Simulation summary

cubic boron arsenide in No. 216, -1.2% (110) biaxial strain by DFT-PBEsol => shear modulus (Hill average) 131.7 GPa, Young's modulus (Hill average) 307.0 GPa, energy relative to the unstrained cell 4.586 meV/atom, mean in-plane stress, positive in tension -4.469 GPa, Poisson's ratio (Hill average) 0.166 [measured: unstrained BAs (cubic, F-43m): Young's modulus = 388 GPa (single crystal), Poisson's ratio = 0.22; unstrained BAs (zinc blende, F-43m): shear modulus = 128 GPa (single crystal, from measured elastic constants)]
NaCl-type barium sulphide, at 1 GPa by DFT (LDA) => shear modulus (Hill average) 28.31 GPa, Young's modulus (Hill average) 72.59 GPa, elastic constant C11 127.9 GPa, elastic constant C12 19.33 GPa, elastic constant C44 17.73 GPa
rock-salt scandium monoselenide by PET-OMAD-S (machine-learned potential) => shear modulus (Hill average) 41.83 GPa, Young's modulus (Hill average) 109.5 GPa, elastic constant C11 229.2 GPa, elastic constant C12 28.78 GPa, elastic constant C44 21.14 GPa, highest zone-centre vibration of the computed cell 249.5 cm⁻¹
chalcopyrite copper indium diselenide in No. 122 by DFT-PBEsol => shear modulus (Hill average) 22.49 GPa, Young's modulus (Hill average) 60.29 GPa, elastic constant C11 80.45 GPa, elastic constant C12 53.94 GPa, elastic constant C13 54.05 GPa, elastic constant C33 81.21 GPa [measured: shear modulus = 21.81 GPa (polycrystal, 295 K, from pulse-echo speeds of sound), Young's modulus = 68.8 GPa (chalcopyrite, ultrasound)]
lithium fluoride, at 20 GPa by PET-OMAD-S (machine-learned potential) => shear modulus (Hill average) 93.93 GPa, Young's modulus (Hill average) 231.2 GPa, elastic constant C11 295.8 GPa, elastic constant C12 66.92 GPa, elastic constant C44 82.30 GPa, Poisson's ratio (Hill average) 0.231 [measured: LiF (Fm-3m) at ambient pressure: shear modulus = 51.5 GPa (isotropic-solid value), Young's modulus = 110 GPa, C11 = 114 GPa (single crystal, 298 K, adiabatic), C12 = 42 GPa (300 K), C44 = 62.9 GPa (single crystal, Brillouin scattering), Poisson's ratio = 0.225]
monoclinic Mg3BiAs in No. 12 by DFT-PBEsol => shear modulus (Hill average) 18.53 GPa, Young's modulus (Hill average) 48.90 GPa, highest zone-centre vibration of the computed cell 299.3 cm⁻¹, Poisson's ratio (Hill average) 0.320, longitudinal speed of sound in a polycrystal 3.792 km/s, transverse speed of sound in a polycrystal 1.953 km/s
cubic Sn3Ge5 in No. 215 by PET-OMAD-S (machine-learned potential) => shear modulus (Hill average) 25.32 GPa, Young's modulus (Hill average) 65.34 GPa, highest zone-centre vibration of the computed cell 242.3 cm⁻¹, energy of mixing from Ge and Sn in the Fd-3m structure 39.65 meV/atom, Poisson's ratio (Hill average) 0.291, Vickers hardness (empirical estimate) 3.823 GPa
alpha-calcium, at 6 GPa by PET-OMAD-S (machine-learned potential) => shear modulus (Hill average) 12.16 GPa, Young's modulus (Hill average) 32.64 GPa, elastic constant C11 40.50 GPa, elastic constant C12 31.30 GPa, elastic constant C44 22.77 GPa, Poisson's ratio (Hill average) 0.342 [measured: Ca (Fm-3m) at ambient pressure: C11 = 22.8 GPa (single crystal), C12 = 16 GPa (single crystal), Poisson's ratio = 0.31 (polycrystal, 295 K); Ca (fcc, Fm-3m) at ambient pressure: C44 = 16.3 GPa (single crystal, 295 K); Ca (α (A1), Fm-3m) at ambient pressure: shear modulus = 7.9 GPa (298 K); Ca (α (Cu type, fcc), Fm-3m) at ambient pressure: Young's modulus = 19.6 GPa (348 K)]
rhombohedral SrHgO2 in No. 166, +0.75% (0001) biaxial strain by DFT-PBEsol => shear modulus (Hill average) 15.67 GPa, Young's modulus (Hill average) 43.24 GPa, elastic constant C11 75.89 GPa, elastic constant C12 31.67 GPa, elastic constant C13 48.29 GPa
Zn2SSe in P3m1, +1.6% biaxial strain in the (0001) plane by DFT-PBEsol => shear modulus (Hill average) 30.22 GPa, Young's modulus (Hill average) 78.50 GPa, elastic constant C11 106.2 GPa, elastic constant C12 47.10 GPa, elastic constant C13 37.87 GPa
tetragonal NbRu2Ir in No. 123 by PET-MAD-S 1.6 (machine-learned potential) => shear modulus (Hill average) 129.2 GPa, Young's modulus (Hill average) 331.1 GPa, elastic constant C11 365.2 GPa, elastic constant C12 193.0 GPa, elastic constant C13 206.5 GPa, elastic constant C33 336.4 GPa
cubic In4Sb3As in No. 215 by DFT-PBE => shear modulus (Hill average) 19.51 GPa, Young's modulus (Hill average) 50.19 GPa, elastic constant C11 57.03 GPa, elastic constant C12 30.24 GPa, elastic constant C44 25.10 GPa, Poisson's ratio (Hill average) 0.286
HfZrNbN3 in P21/m by MACE-MPA-0 (machine-learned potential) => shear modulus (Hill average) 112.6 GPa, Young's modulus (Hill average) 295.9 GPa, Poisson's ratio (Hill average) 0.315, longitudinal speed of sound in a polycrystal 6.606 km/s, transverse speed of sound in a polycrystal 3.436 km/s, elastic Debye temperature 503.6 K
tetragonal CuAgBr2 in No. 115 by PET-MAD-S 1.6 (machine-learned potential) => shear modulus (Hill average) 3.35 GPa, Young's modulus (Hill average) 9.79 GPa, Poisson's ratio (Hill average) 0.459, longitudinal speed of sound in a polycrystal 2.903 km/s, transverse speed of sound in a polycrystal 0.798 km/s, elastic Debye temperature 91.37 K
LuS in Fm-3m, on the lattice of LaS by MACE-MPA-0 (machine-learned potential) => shear modulus (Hill average) 12.56 GPa, Young's modulus (Hill average) 32.53 GPa, elastic constant C11 51.50 GPa, elastic constant C12 13.85 GPa, elastic constant C44 9.53 GPa, Poisson's ratio (Hill average) 0.295
trigonal PdAgSnSb in No. 156 by PET-MAD-S 1.6 (machine-learned potential) => shear modulus (Hill average) 12.79 GPa, Young's modulus (Hill average) 36.21 GPa, elastic constant C11 84.63 GPa, elastic constant C12 71.72 GPa, elastic constant C13 52.87 GPa, elastic constant C33 118.7 GPa
trigonal silicon carbide in No. 156 by DFT-PBEsol => shear modulus (Hill average) 186.1 GPa, Young's modulus (Hill average) 436.1 GPa, energy relative to the zinc blende structure -0.17 meV/atom, Poisson's ratio (Hill average) 0.172, Vickers hardness (empirical estimate) 28.10 GPa [measured: SiC (P63mc): Poisson's ratio = 0.17 (ceramic, X-ray elastic constant from (2.0.15) plane, sintered, textured, X-ray diffraction under bending); SiC (phase not stated): shear modulus = 179 GPa (ceramic, 293 K, sintered), Young's modulus = 450 GPa (bulk form), Knoop hardness = 2600 kgf/mm², or 25.5 GPa (298 K)]
cubic B4Sb3P in No. 215 by DFT-PBEsol => shear modulus (Hill average) 96.28 GPa, Young's modulus (Hill average) 227.3 GPa, highest zone-centre vibration of the computed cell 666.5 cm⁻¹, energy of mixing from BP and BSb in the F-43m structure 87.97 meV/atom, Poisson's ratio (Hill average) 0.180, Vickers hardness (empirical estimate) 14.54 GPa
indium(III) phosphide, -1.5% (111) biaxial strain by DFT-PBEsol => shear modulus (Hill average) 32.17 GPa, Young's modulus (Hill average) 84.22 GPa, energy relative to the unstrained cell 5.377 meV/atom, mean in-plane stress, positive in tension -2.193 GPa, Poisson's ratio (Hill average) 0.309 [measured: unstrained InP (F-43m): shear modulus = 34.3 GPa (isotropic average of measured elastic constants), Young's modulus = 86 GPa, Poisson's ratio = 0.292 (isotropic average of measured elastic constants)]
tetragonal SrWS4 in No. 88 by PET-OMAD-S (machine-learned potential) => shear modulus (Hill average) 13.04 GPa, Young's modulus (Hill average) 35.06 GPa, elastic constant C11 59.36 GPa, elastic constant C12 30.19 GPa, elastic constant C13 28.20 GPa, elastic constant C33 47.43 GPa
rhombohedral ScAlN2 in No. 166, -1.6% (0001) biaxial strain by DFT-PBEsol => shear modulus (Hill average) 179.2 GPa, Young's modulus (Hill average) 437.0 GPa, elastic constant C11 527.0 GPa, elastic constant C12 148.4 GPa, elastic constant C13 106.8 GPa
rhombohedral InAlSb2 in No. 160 by PET-OMAD-S (machine-learned potential) => shear modulus (Hill average) 24.87 GPa, Young's modulus (Hill average) 63.44 GPa, elastic constant C11 84.10 GPa, elastic constant C12 29.57 GPa, elastic constant C13 26.12 GPa, elastic constant C33 91.80 GPa
defect chalcopyrite zinc gallium telluride by PET-OMAD-S (machine-learned potential) => shear modulus (Hill average) 20.66 GPa, Young's modulus (Hill average) 51.26 GPa, elastic constant C11 49.69 GPa, elastic constant C12 21.97 GPa, elastic constant C13 25.12 GPa, elastic constant C33 52.72 GPa
monoclinic In4BP5 in No. 8 by PET-OMAD-S (machine-learned potential) => shear modulus (Hill average) 35.23 GPa, Young's modulus (Hill average) 91.12 GPa, Poisson's ratio (Hill average) 0.293, Vickers hardness (empirical estimate) 5.319 GPa, longitudinal speed of sound in a polycrystal 5.053 km/s, transverse speed of sound in a polycrystal 2.732 km/s
rhombohedral InScAl2N4 in No. 166 by PET-MAD-S 1.6 (machine-learned potential) => shear modulus (Hill average) 151.7 GPa, Young's modulus (Hill average) 372.1 GPa, elastic constant C11 450.5 GPa, elastic constant C12 133.6 GPa, elastic constant C13 89.50 GPa, elastic constant C33 511.0 GPa
tetragonal CdZnS2 in No. 115, -2.4% (001) biaxial strain by DFT-PBEsol => shear modulus (Hill average) 23.28 GPa, Young's modulus (Hill average) 63.27 GPa, elastic constant C11 112.6 GPa, elastic constant C12 41.03 GPa, elastic constant C13 65.22 GPa
trigonal ScInN2 in No. 156 by rev-vdW-DF2 => shear modulus (Hill average) 46.55 GPa, Young's modulus (Hill average) 125.0 GPa, elastic constant C11 213.8 GPa, elastic constant C12 115.4 GPa, elastic constant C13 97.84 GPa
cubic NbV3Fe4Sb4 in No. 215 by DFT-PBEsol => shear modulus (Hill average) 65.48 GPa, Young's modulus (Hill average) 175.1 GPa, highest zone-centre vibration of the computed cell 346.0 cm⁻¹, energy of mixing from NbFeSb and VFeSb in the F-43m structure 11.21 meV/atom, Poisson's ratio (Hill average) 0.337, longitudinal speed of sound in a polycrystal 5.677 km/s
pyrite-type nickel diphosphide by PET-OMAD-S (machine-learned potential) => shear modulus (Hill average) 83.82 GPa, Young's modulus (Hill average) 215.1 GPa, elastic constant C11 315.7 GPa, elastic constant C12 90.07 GPa, elastic constant C44 68.61 GPa, Poisson's ratio (Hill average) 0.283
ZrMoS4 in P-6m2 by GFN1-xTB (tight binding) (remark: doubtful: it relaxed to a cell whose proportions differ from the given one's by over 8%) => shear modulus (Hill average) 20.16 GPa, Young's modulus (Hill average) 53.70 GPa, elastic constant C11 128.0 GPa, elastic constant C12 54.69 GPa, elastic constant C13 17.11 GPa
rock-salt scandium bismuthide in No. 225 by PET-OMAD-S (machine-learned potential) => shear modulus (Hill average) 34.92 GPa, Young's modulus (Hill average) 86.83 GPa, elastic constant C11 143.2 GPa, elastic constant C12 12.98 GPa, elastic constant C44 22.39 GPa, highest zone-centre vibration of the computed cell 194.1 cm⁻¹
rhombohedral BeGeAs2 in No. 160 by PET-MAD-S 1.6 (machine-learned potential) => shear modulus (Hill average) 49.03 GPa, Young's modulus (Hill average) 118.4 GPa, elastic constant C11 143.2 GPa, elastic constant C12 37.44 GPa, elastic constant C13 26.45 GPa, elastic constant C33 140.8 GPa